First-principles data

Crystal; Space group; System; expt.; Functional; Remark; Result
Ru; P63/mmc; (10-10) surface, ending in Ru over 2 Ru; -; r²SCAN; -; surface energy σ 2.76 J/m^2
Ba2Rh3InSn4; P-4m2; -; -; HSE06; -; calculated band gap 0.00 eV
Li₂O₇P₂Pd; Imma; T = 600 K; -; r²SCAN; -; "50% thermal conductivity accumulation frequency at 100 nm grain size 62 cm⁻¹; 90% thermal conductivity accumulation frequency at 100 nm grain size 280 cm⁻¹"
GeO₅Sb₂; Cmc2₁; -; -; r2SCANh; -; V/N 14.4 Å^3/atom
Na₂OSb₂Ti₂; I4/mmm; -; volume = 20.40 Å³/atom (diffraction); PBE+D3; -; V/N 19.6 Å^3/atom
NbTe₄; P4/mcc; conduction-band electrons; -; r2SCAN + spin-orbit coupling; The undoped crystal's own electrons and holes change the coefficient by 10 μV/K or more up to 10²¹ per cm³ at 300 K, up to 10²¹ at 600 K and up to 10²¹ at 900 K, and the second set's often at heavier doping and lower temperature too. Those values hang on the overlap, and on giving electrons and holes the same relaxation time. r2SCAN can close a real gap. HSE06 gives these bands no gap; "maximum S²σ/τ at 300 K 0.83 ×10¹⁰ W/(m K² s); maximum S²σ/τ at 600 K 2.7 ×10¹⁰ W/(m K² s); maximum S²σ/τ at 900 K 3.9 ×10¹⁰ W/(m K² s)"
Co₅W(101̄0) surface; P6₃/mmc; -; -; r²SCAN; -; surface energy σ 2.53 J/m^2
PdCu9Au2; P4/mmm; -; -; r²SCAN; -; "4d orbital population per Pd atom (occupied states) 9.5; palladium 4d band centre (filled states only, Fermi level at zero) -3.15 eV; 3d orbital population per Cu atom (occupied states) 9.8; copper 3d band centre (filled states only, Fermi level at zero) -2.67 eV; 5d orbital population per Au atom (occupied states) 9.7; gold 5d band centre (filled states only, Fermi level at zero) -5.26 eV"
D03 Fe₃Ge(110) surface; -; -; -; r²SCAN; -; electron work function 4.62 eV
AlAu₂Zr(110) surface; Fm3̄m; outermost layer AlAu2Zr, subsurface AlAu2Zr; -; r²SCAN; -; electron work function 4.56 eV
Mg₅Pd₆Si; Cmmm; -; -; r²SCAN; -; "Pd-4d N(EF) per eV per Pd atom 0.23; Si-3p N(EF) per eV per Si atom 0.61"
SiTe₂(001) surface; I4̄2d; outermost layer half a plane of Te, subsurface Si, from the bulk band edges; -; r2SCAN+rVV10; -; surface ionization potential 5.82 eV
AgLa₂Zn₁₆; R3m; -; -; r²SCAN; -; "interband contribution to ε2 at 0.5 eV 109; interband contribution to ε2 at 0.75 eV 59; interband contribution to ε2 at 1 eV 45; interband contribution to ε2 at 1.25 eV 39; interband contribution to ε2 at 1.5 eV 35; interband contribution to ε2 at 2 eV 31"
Au₈Cr; I4/mmm; -; -; r²SCAN; -; DOS at EF with SOC 0.30 per eV per atom
BY₄; P3̄1m; -; -; r²SCAN; the magnetic order is undecided; "largest local moment 0.36 μB; μ_0M_s 0.05 T; unsigned degree of spin polarisation at EF 14 %; ferromagnetic stabilization energy relative to the lowest competing magnetic order -4 meV per magnetic atom"
Ca₂O₄Zr; Pbam; conduction-band electrons; -; r2SCAN + spin-orbit coupling; -; "maximum S²σ/τ at 300 K 5.8 ×10¹⁰ W/(m K² s); maximum S²σ/τ at 600 K 18 ×10¹⁰ W/(m K² s); maximum S²σ/τ at 900 K 29 ×10¹⁰ W/(m K² s)"
Al₃AuSi₂Sr₃; P6̄2m; -; -; r²SCAN; -; "plasma frequency ωp 1.93 eV; vF,rms 4.78 ×10⁵ m/s; ρ·λ 63.9 ×10⁻¹⁶ Ω m²; minimum plasma frequency 1.93 eV; maximum plasma frequency 1.94 eV; product of resistivity and electron mean free path along the most favourable axis 59.0 ×10⁻¹⁶ Ω m²"
cubic Li₂S(111)/tetragonal PbTiO₃(100) heterojunction, fit 2; -; -; -; r2SCAN+rVV10 with HSE06 band edges; -; "barrier height for holes going from Li₂S to PbTiO₃ 0.216 eV; barrier height for electrons going from PbTiO₃ to Li₂S 1.68 eV"
Al₂Ga₃N₆Sc; P4̄m2; -; -; PET-OMAD-S (machine-learned potential); -; "softest optical mode frequency at q = 0 (negative if unstable) 93.51 cm⁻¹; average lattice thermal conductivity at 300 K 67.67 W m-1 K-1; lattice thermal conductivity perpendicular to the c axis at 300 K 84.28 W m-1 K-1; phonon thermal conductivity along the c-axis at 300 K 34.44 W m-1 K-1; orientation-averaged phonon thermal conductivity at 300 K for isotopically pure material 71.28 W m-1 K-1"
MnPRb; P4/nmm; -; -; r2SCAN+rVV10 and HSE06; -; "wavenumber of the most intense infrared band 271 cm⁻¹; IIR of the strongest band 558 km/mol; summed IR intensity ΣI_IR 667 km/mol; highest infrared-active longitudinal optical mode frequency 318 cm⁻¹"
Nb₆TiV; Cmmm; -; -; r²SCAN; -; "local magnetic moment on Ti -0.71 μB; local magnetic moment on V 1.56 μB"
BiHRb₂Zn; P2₁/m; -; -; r2SCAN+rVV10; -; V/N 32.6 Å^3/atom
Ru₂WZn; Fm3̄m; external pressure of 7.5 GPa; -; vdW-DF3-opt1; -; softest optical mode frequency at q = 0 (negative if unstable) 146.8 cm⁻¹
LaGeNO2; Imma; -; -; PBEsol; -; softest optical mode frequency at q = 0 (negative if unstable) 85.51 cm⁻¹
Au₅Cs₇H₂; Immm; -; -; r²SCAN; -; D(EF) 0.47 per eV per atom
N₃ScW; P2₁/m; -; -; r²SCAN; -; "root-mean-square displacement of Sc along one axis at 298 K 0.069 angstrom; root-mean-square displacement of W along one axis at 298 K 0.057 angstrom; root-mean-square displacement of N along one axis at 298 K 0.078 angstrom"
AlCrMnV; F4̄3m; -; -; r²SCAN; -; magnetic moment per atom 0.75 Bohr magnetons per atom
Ba₂InO₆Rh; Fm3̄m; -; -; r²SCAN; -; "reflectivity (450 nm) 17 %; reflectivity (550 nm) 19 %; reflectivity (633 nm) 23 %; reflectivity (650 nm) 24 %"
Mn₂Ni₉Zr; P4/mmm; -; -; r²SCAN; -; "Zr-4d N(EF) per eV per Zr atom 0.35; Mn-3d N(EF) per eV per Mn atom 0.25; Ni-3d N(EF) per eV per Ni atom 0.49"
Be₂MgP₂; P3̄m1; -; -; r2SCAN + spin-orbit coupling; The undoped crystal's own electrons and holes change the coefficient by 10 μV/K or more up to 10¹⁸ per cm³ at 900 K, and the second set's often at heavier doping and lower temperature too. Those values hang on the gap, and on giving electrons and holes the same relaxation time. r2SCAN usually makes a gap too narrow. HSE06 gives these bands a gap of 1.26 eV; "intrinsic carrier concentration ni at T = 600 K 1.6e+15 cm⁻³; intrinsic carrier concentration ni at T = 900 K 9.4e+16 cm⁻³"
B₂Ce₃Ir₂N₃; I4/mmm; -; -; r²SCAN; -; "L* 68; redness (a*) 3; CIE b* -2; C*ab 3"
inverse Heusler AlCoMn₂; -; +1.8% shear, axes [110] and [001]; unstrained AlCoMn2 (F-43m): saturation moment per atom = 0.4875 μB (polycrystal, 5 K, SQUID); HSE06; doubtful; magnetic moment per atom 0.50 Bohr magnetons per atom